Computed values

Calculations on orthorhombic iron monoboride [#63] with r2SCAN meta-GGA yield a highest mode slope of 3.4 cm-1/GPa, a highest mode Gruneisen parameter of 1.08, a least Gruneisen parameter of modes from 50 cm-1 of 1.08 and a bulk modulus of 258 GPa. As measured, FeB (Pnma) has a bulk modulus of 248 GPa (powder, X-ray diffraction in a diamond anvil cell to 24 GPa).
Calculations on monoclinic MgCu2SiSeS3 [#8] with r2SCAN meta-GGA yield a highest mode slope of 7.4 cm-1/GPa, a highest mode Gruneisen parameter of 1.15, a least Gruneisen parameter of modes from 50 cm-1 of -1.3 and a bulk modulus of 77 GPa.
Calculations on cubic Ga12PtY4 [#229] with r2SCAN meta-GGA yield a highest mode slope of 4.2 cm-1/GPa, a highest mode Gruneisen parameter of 1.72, a least Gruneisen parameter of modes from 50 cm-1 of 1.4 and a bulk modulus of 89 GPa.
Calculations on tetragonal copper(II) oxide [#131] with r2SCAN meta-GGA yield a highest mode slope of 4.2 cm-1/GPa, a highest mode Gruneisen parameter of 1.07, a least Gruneisen parameter of modes from 50 cm-1 of -0.07 and a bulk modulus of 159 GPa.